Values from experiment

compound, source, cell volume
"Cu2ZnSnS4 (kesterite, I-42m, 16 atoms per cell, powder, X-ray diffraction)", lab-measured, "319.5 Å³, or 19.97 Å³ per atom"
"Ni3Al (L1_2, Pm-3m, Z = 1, powder, 298 K, annealed, X-ray diffraction)", lab-measured, "45.75 Å³, or 11.44 Å³ per atom"
"Tb2Sn2O7 (pyrochlore, Fd-3m, Z = 8)", lab-measured, "1134 Å³, or 12.89 Å³ per atom"
"Ni (face-centered cubic, Fm-3m, 4 atoms per cell, 300 K)", lab-measured, "43.76 Å³, or 10.94 Å³ per atom"